{"compound": "CaPtAl", "space_group": "Pnma", "method": "r2SCAN meta-GGA", "Fermi velocity [10⁵ m/s]": 5.48}
{"compound": "B1 Cl4 Rb1", "space_group": "I41/a", "method": "r2SCAN+rVV10", "volume [Å³ per atom]": 26.5}
{"compound": "molybdenum sulfide selenide (MoSeS)", "space_group": "P-6m2", "method": "HSE06+D3", "computed least direct gap [eV]": 1.33, "density [g/cm³]": 5.89, "energy above competing phases [meV/atom]": 59}
{"compound": "potassium lanthanum sulfide (KLaS2)", "space_group": "R-3m", "system": "+4.5% (0001) biaxial strain", "method": "GGA-PBEsol", "lowest optical phonon at the zone centre (negative if imaginary) [cm⁻¹]": 89.74, "mean lattice thermal conductivity at 300 K [W/(m K)]": 2.328, "lattice thermal conductivity across the c axis at 300 K [W/(m K)]": 2.837, "lattice thermal conductivity along the c axis at 300 K [W/(m K)]": 1.310, "mean lattice thermal conductivity at 300 K with a single isotope of each element [W/(m K)]": 2.335}
{"compound": "vacancy-ordered double perovskite cesium hafnium iodide", "method": "HSE06 hybrid DFT", "computed least direct gap [eV]": 3.05}
{"compound": "As8 S14", "space_group": "P-1", "method": "r2SCAN+D4", "volume [Å³ per atom]": 28.2}
{"compound": "ThZr5Pt3", "space_group": "Fmm2", "method": "r2SCAN meta-GGA", "density [g/cm³]": 11.07, "cohesive energy [eV/atom]": 6.51, "states at Fermi level [per eV per atom]": 0.916}
{"compound": "Li2CuAuO4", "space_group": "P-1", "method": "r2SCAN meta-GGA", "volume [Å³ per atom]": 10.7}
{"compound": "Ca1 F4 Zn1", "space_group": "I41/a", "method": "HSE06 hybrid DFT", "formation energy [eV per atom]": -3.28}
{"compound": "rock-salt SrS", "space_group": "Fm-3m", "measured": "formation enthalpy = -472.4 kJ/mol, or -2.448 eV/atom (298 K)", "method": "GGA-PBEsol", "formation energy [eV per atom]": -2.19}
{"compound": "Cr1 F4 Zn1", "space_group": "P21/c", "method": "r2SCAN+U", "density [g/cm³]": 4.39, "energy above competing phases [meV/atom]": 46}
{"compound": "rock-salt LaTe", "space_group": "Fm-3m", "system": "-4.5% biaxial strain in the (111) plane, other dimensions held", "method": "GGA-PBEsol", "resistivity times mean free path, ρλ (in the basal plane) [10⁻¹⁶ Ω m²]": 13.49, "resistivity times mean free path, ρλ (along c) [10⁻¹⁶ Ω m²]": 13.17, "energy relative to the unstrained cell [meV/atom]": 58.27, "mean in-plane stress, positive in tension [GPa]": -7.043}
{"compound": "BiCdO2Cl", "space_group": "P4mm", "method": "HSE06+D3", "computed least direct gap [eV]": 4.03, "density [g/cm³]": 6.59}
{"compound": "Ir3 Li1 Sr2", "space_group": "R-3m", "method": "r2SCAN meta-GGA", "density [g/cm³]": 10.82, "cohesive energy [eV/atom]": 4.71, "states at Fermi level [per eV per atom]": 0.41}
{"compound": "Fe(TeO3)F", "space_group": "P21/c", "method": "r2SCAN+rVV10", "magnetic moment [μB per atom]": 0.00}
{"compound": "Ge3 O8 Pb2", "space_group": "C2/m", "method": "GGA-PBE", "formation energy [eV per atom]": -1.48}
{"compound": "Hg3O2Cl2", "space_group": "I213", "method": "HSE06 hybrid DFT", "computed least direct gap [eV]": 2.33}
{"compound": "F1 Mn1 O3 P1", "space_group": "P63mc", "method": "r2SCAN+rVV10", "density [g/cm³]": 3.52, "energy above competing phases [meV/atom]": 16, "cohesive energy [eV/atom]": 5.21}
{"compound": "CsRuP", "space_group": "P4/nmm", "method": "GGA-PBE", "density [g/cm³]": 4.31, "energy above competing phases [meV/atom]": -31, "cohesive energy [eV/atom]": 4.21, "states at Fermi level [per eV per atom]": 0.70}
{"compound": "HfZrO4", "space_group": "Pmmn", "system": "-1.6% biaxial strain in the (001) plane", "method": "DFT-LDA", "energy relative to the unstrained cell [meV/atom]": 11.47, "mean in-plane stress, positive in tension [GPa]": -10.60}
{"compound": "NaW3O9", "space_group": "Pmmm", "method": "r2SCAN+rVV10", "highest plasma frequency [eV]": 3.86, "ratio of the highest to the middle plasma frequency": 1.5}
{"compound": "Cu1 P2 Sc1", "space_group": "P21/m", "method": "phonons alone in r2SCAN, at 300 K", "mean free path of electrons at 300 K in r2SCAN [nm]": 10.6}
{"compound": "Bi1 In1 Se2 Te1", "space_group": "R3m", "method": "r2SCAN meta-GGA", "volume [Å³ per atom]": 30.2}
{"compound": "Ge2 Ru3 Si1 Ti3", "space_group": "P-62m", "method": "r2SCAN meta-GGA", "volume [Å³ per atom]": 14.6}
{"compound": "B3 Ca4 Na1 O9", "space_group": "P1", "method": "a learned potential, harmonic, on a structure that the potential relaxed and DFT didn't", "lowest optical phonon at Γ (negative if imaginary) by a learned potential [cm⁻¹]": 110, "highest phonon at Γ without the LO shift by a learned potential [cm⁻¹]": 1324, "lowest phonon among the waves that double the cell (negative if imaginary) by a learned potential [cm⁻¹]": 76, "most imaginary phonon (negative, or 0 if there is none) by a learned potential [cm⁻¹]": 0, "top of the phonon spectrum by a learned potential [cm⁻¹]": 1420, "mean phonon frequency by a learned potential [cm⁻¹]": 478}
{"compound": "diplatinum silicide (Pt2Si)", "space_group": "I4/mmm", "system": "+1.12% [100]/[001] shear strain", "method": "SevenNet-l3i5 (machine-learned potential)", "remark": "doubtful: this method may have relaxed the cell to another structure than the given one", "lowest optical phonon at the zone centre (negative if imaginary) [cm⁻¹]": 126.5}
{"compound": "As1 Cs1 O6 W1", "space_group": "Fddd", "method": "PBE0", "magnetic moment [μB per atom]": 0.00}
{"compound": "Co4 Si7 Zr4", "space_group": "I4/mmm", "method": "r2SCAN meta-GGA", "density [g/cm³]": 6.33, "energy above competing phases [meV/atom]": 10, "cohesive energy [eV/atom]": 5.72, "states at Fermi level [per eV per atom]": 0.37}
{"compound": "Ge5 I10 Sn2 Te2", "space_group": "P-3m1", "method": "r2SCAN+rVV10", "magnetic moment [μB per atom]": 0.00}
{"compound": "rock-salt strontium oxide", "measured": "volume = 17.19 Å³/atom (298 K, diffraction)", "method": "rigid-ion Morse (force field)", "volume [Å³ per atom]": 17.0}
{"compound": "B2 Hf3 N2", "space_group": "R-3m", "method": "r2SCAN meta-GGA", "density [g/cm³]": 12.74, "energy above competing phases [meV/atom]": 28, "cohesive energy [eV/atom]": 7.39, "states at Fermi level [per eV per atom]": 0.20}
{"compound": "Cu1 P2 Y1", "space_group": "P4/nmm", "method": "GGA-PBE", "bulk modulus [GPa]": 105}